First-principles data

K8AlSb4 in Fd-3m
functional: r2SCAN+rVV10
average volume per atom: 39.9 A^3/atom

Mo2RuRh3Si2 in I4mm
functional: DFT-r2SCAN
average volume per atom: 13.5 A^3/atom

Cs4MoF7 in C2/m
functional: r2SCAN+U
average volume per atom: 25.5 A^3/atom

Ca2Ag4Ga3Al in P-4m2
functional: DFT-r2SCAN
average volume per atom: 20.4 A^3/atom

K3ScCl6 in R-3, +2.4% uniaxial strain along [0001]
functional: MACE-MPA-0 (machine-learned potential)
average volume per atom: 32.2 A^3/atom

SrMgAg2In2 in C2/m
functional: DFT-r2SCAN
average volume per atom: 24.9 A^3/atom

Cr3FeB2 in Fmm2
functional: DFT-r2SCAN
average volume per atom: 9.2 A^3/atom

Pd2Cu12AgAu9 in P4mm
functional: DFT-r2SCAN
average volume per atom: 14.3 A^3/atom

Sc2Se2S in C2/m
functional: DFT-r2SCAN
average volume per atom: 23.2 A^3/atom

RbWF6 in R-3
functional: r2SCAN+rVV10
average volume per atom: 15.1 A^3/atom

IrTa2O7 in P1
functional: r2SCAN+rVV10
average volume per atom: 11.5 A^3/atom

Tl2CdCl2F2 in I4/mmm
functional: DFT-r2SCAN
average volume per atom: 23.1 A^3/atom

SnGe5 in Imm2, +3% biaxial strain in the (010) plane
functional: PET-MAD-S 1.6 (machine-learned potential)
average volume per atom: 26.0 A^3/atom

FePtTe4 in P2/m
functional: r2SCAN+rVV10
average volume per atom: 24.7 A^3/atom

Ta2Ni3Si in P63/mmc
functional: DFT-r2SCAN
average volume per atom: 12.8 A^3/atom

Ag6As2O6SeS in R3
functional: DFT-HSE06
average volume per atom: 18.5 A^3/atom

double perovskite Ba2NiWO6
functional: DFT-PBE
average volume per atom: 13.4 A^3/atom
lab value: volume 13.11 Å³/atom (diffraction)

BaPtWO6 in P312
functional: MS1
average volume per atom: 15.6 A^3/atom

Ta6V7 in R-3m
functional: DFT-r2SCAN
average volume per atom: 15.6 A^3/atom

La2Mo4O15 in P21/c, +0.5% biaxial strain in the (001) plane
functional: DFT-r2SCAN
average volume per atom: 14.8 A^3/atom

Ca2NiCu4Ga3 in P-4m2
functional: DFT-r2SCAN
average volume per atom: 16.8 A^3/atom

NaLi4Mg4Zn5BeAl5Te20 in I-4
functional: DFT-r2SCAN
average volume per atom: 30.4 A^3/atom

Zn3Si in Cmmm
functional: DFT-PBEsol
average volume per atom: 14.4 A^3/atom

Na3SbO4 in P2/c
functional: r2SCANh
average volume per atom: 12.0 A^3/atom
lab value: volume 12.21 Å³/atom (diffraction)